PET-MAD-S 1.6 (machine-learned potential) predicts that InAlP2 (P-4m2) (-1.5% biaxial strain in the (100) plane) has a volume of 22.5 A^3/atom.
DFT-LDA predicts that cubic Sc-Rh-Pd-Cd compound ScRhPdCd (F4̄3m, no. 216) has a volume of 15.8 A^3/atom.
DFT (r2SCAN) gives tetragonal Zn₂PSe₄ (I4̄2m, no. 121) (remark: doubtful) a volume of 23.8 A^3/atom.
r²SCAN+rVV10 predicts that trigonal silver antimony ditelluride (P3̄m1, no. 164) has a volume of 29.6 A^3/atom. As measured, AgSbTe2 (P4/mmm) has a volume of 27.91 Å³/atom (293 K, diffraction).
DFT (r2SCAN) predicts that monoclinic Pd-Ag-Au compound Pd₂Ag₅Au₅ (C2/m, no. 12) has a volume of 16.9 A^3/atom.
DFT (r2SCAN) gives pyrite-type SiO2 (Pa-3) a volume of 7.3 A^3/atom. As measured, SiO2 (P3221) has a volume of 12.55 Å³/atom (diffraction).
DFT (r2SCAN) gives Ti3C2Si (P63/mmc) a volume of 12.0 A^3/atom. When Ti3C2Si (P63/mmc) is measured, the volume is 12.06 Å³/atom (diffraction).
DFT (PBEsol) gives rhombohedral barium tin sulfide (BaSnS₃) (R3̄c, no. 167) a volume of 24.8 A^3/atom.